Calculated properties

KHgCdF6 in P312
functional: r²SCAN
μ_0M_s: 0.071 T
spin polarization of the density of states at the Fermi level: -100 %

V2O3F in Cmcm
functional: r²SCAN+U
μ_0M_s: 0.55 T

NiCoTi in P-3m1
functional: r²SCAN
μ_0M_s: 0.37 T
spin polarization of the density of states at the Fermi level: 13 %

Rh5RuNi2 in I4/mmm
functional: r²SCAN
μ_0M_s: 0.66 T
spin polarization of the density of states at the Fermi level: -21 %

PuS2O8 in R3
functional: r²SCAN+U
μ_0M_s: 0.26 T

RhMnLi3O6 in C2
functional: r²SCAN+U
μ_0M_s: 0.11 T

Co2MgY3 in P4/mmm
functional: r²SCAN
μ_0M_s: 0.11 T
spin polarization of the density of states at the Fermi level: 39 %

NiCo3 in P6_3/mmc
functional: r²SCAN
μ_0M_s: 1.67 T
spin polarization of the density of states at the Fermi level: -48 %

IrRhNi3 in P-1
functional: r²SCAN
μ_0M_s: 0.71 T
spin polarization of the density of states at the Fermi level: -44 %

NaLiPuCl5 in C2/c
functional: r²SCAN+U
μ_0M_s: 0.26 T

PuIn2NaBr6 in R3
functional: r²SCAN+U
μ_0M_s: 0.16 T

NaLaFeO4 in I4mm
functional: r²SCAN+U
μ_0M_s: 0.53 T
spin polarization of the density of states at the Fermi level: 100 %

SnMgCe in Pnma
functional: r²SCAN
μ_0M_s: 0.27 T
magnitude of the spin polarisation of the Fermi-level density of states: 17 %

CrScAsO6 in P4_2nm
functional: r²SCAN+U
μ_0M_s: 0.26 T

CoFeP2 in Pmc2_1
functional: r²SCAN
μ_0M_s: 0.063 T
spin polarization of the density of states at the Fermi level: 18 %

ScSrSb in I4/mmm
functional: r²SCAN+rVV10
μ_0M_s: 0.10 T
spin polarization of the density of states at the Fermi level: 49 %

Ga2Sr5 in C2/c
functional: r²SCAN
μ_0M_s: 0.001 T
spin polarization of the density of states at the Fermi level: -94 %

Rb2ScU2S6 in C2/m
functional: r²SCAN+rVV10
μ_0M_s: 0.18 T
spin polarization of the density of states at the Fermi level: 100 %

PaCrCoO6 in P-1
functional: r²SCAN+U
μ_0M_s: 0.42 T

Np3HgRb2O12 in C2/m
functional: r²SCAN
μ_0M_s: 0.036 T

In2NiSr6 in P2_1/c
functional: r²SCAN
μ_0M_s: 0.009 T
spin polarization of the density of states at the Fermi level: 21 %

Pd6AgAu in C2/m
functional: r²SCAN
μ_0M_s: 0.13 T
spin polarization of the density of states at the Fermi level: -58 %

RuTl2Na3O6 in C2/m
functional: r²SCAN
μ_0M_s: 0.079 T
spin polarization of the density of states at the Fermi level: -84 %

LaFe9Al4 in I4/mcm
functional: r²SCAN
μ_0M_s: 1.18 T
spin polarization of the density of states at the Fermi level: -23 %

TaZnSr2O6 in C2/m
functional: r²SCAN
μ_0M_s: 0.092 T
spin polarization of the density of states at the Fermi level: -87 %

HfPu2Tl2Se6 in C2/m
functional: r²SCAN+rVV10
μ_0M_s: 0.35 T

FeNi2Cu in Pmmm
functional: r²SCAN
μ_0M_s: 1.12 T
spin polarization of the density of states at the Fermi level: -48 %

FePd14Zn in Amm2
functional: r²SCAN
μ_0M_s: 0.37 T
spin polarization of the density of states at the Fermi level: -65 %

RuV5Te12 in C2/m
functional: r²SCAN+rVV10
μ_0M_s: 0.18 T
spin polarization of the density of states at the Fermi level: 33 %

inverse Heusler NiFe2Si
functional: r²SCAN
μ_0M_s: 1.42 T
spin polarization of the density of states at the Fermi level: -20 %
measured: saturation moment per atom = 1.025 μB (inverse Heusler, Hg2CuTi type, SQUID magnetometry)

MnMgAc2S6 in P2_1/c
functional: r²SCAN
μ_0M_s: 0.16 T

Ni2Co7Y3 in R-3m
functional: r²SCAN
μ_0M_s: 0.66 T
spin polarization of the density of states at the Fermi level: -50 %